First-principles data

| Compound | Space group | Case | measured | Method | Cell volume per atom [Å³/atom] |
|---|---|---|---|---|---|
| MgO4 | P2/m | - | - | rVV10 | 12 |
| B1 lithium bromide | - | - | volume 20.81 Å³/atom (diffraction) | PET-OMAD-S (machine-learned potential) | 20 |
| LuMoO4 | P2/c | no spin | - | r2SCANh | 12 |
| Li2CaPuF8 | I-4 | - | - | r2SCAN+U | 12 |